DFT results

Formula; Space group; System; expt.; Functional; Remark; Result
CuZnS2; R3m, No. 160; -; -; DFT-r2SCAN; -; "imaginary part of the interband dielectric function at 0.5 eV 31; imaginary part of the interband dielectric function at 0.75 eV 13; imaginary part of the interband dielectric function at 1 eV 6.9; imaginary part of the interband dielectric function at 1.25 eV 4.9; imaginary part of the interband dielectric function at 1.5 eV 1.6; imaginary part of the interband dielectric function at 2 eV 0.43"
HoPt3; Pm-3m, No. 221; -; a = 4.064 Å (diffraction); vdW-DF-cx; -; unit cell dimension a 4.057 Å
Ti3IrO; Cmcm, No. 63; -; -; DFT-r2SCAN; -; "3d-projected local density of states at the Fermi level per eV per titanium atom 0.89; 5d-projected local density of states at the Fermi level per eV per iridium atom 0.35; 2p-projected local density of states at the Fermi level per eV per oxygen atom 0.055"
(101) CdIn2SnP4 surface; I-4, No. 82; -; -; r2SCAN+rVV10; -; γ_surf 0.93 J/m^2
LiC2Se2; C2/m, No. 12; -; -; DFT-r2SCAN; -; V/N 21.2 Å^3/atom
Sr2Zn2SiN4; P21/c, No. 14; -; -; DFT-r2SCAN; -; magnetization M 0.00 μ_B/atom
TmMoO4F; C2/m; Nb on Mo's site; -; r2SCAN with HSE06 band edges; further charges may be stable; "no. of unpaired e⁻ (charge 0) 1; no. of unpaired e⁻ (charge -1) 0.00"
Ti6PbTe; Pm-3, No. 200; -; -; r2SCAN+rVV10; the magnetic order is undecided; magnetization M 0.61 μ_B/atom